Simulation summary

We ran r2SCAN on MgZn4As3Br (space group P63mc) and found that its total magnetic moment per atom is 0.0 Bohr magnetons per atom. When ZnO (space group F-43m) (+2.4% biaxial strain in the (001) plane, other dimensions held) is calculated with PET-OMat-S+D3(BJ) (machine-learned potential) (remark: without LO-TO splitting), the highest phonon wavenumber at q = 0 (without LO–TO splitting) is 346 cm^-1. As measured, ZnO (P63mc) has a highest zone-centre phonon of 552 cm⁻¹ (the silent B1 mode, at 10 K, by inelastic neutron scattering, on a single crystal). When BiB2AsO6 (space group C2) is calculated with HSE06, the volume is 13 Å³ per atom. When Y4SiAs2Br (space group I4/mmm) is calculated with PBEsol, the electron-phonon-coupling-weighted log-average phonon energy is 18.5 meV and the electron–phonon coupling constant times mean square phonon energy is 99 meV².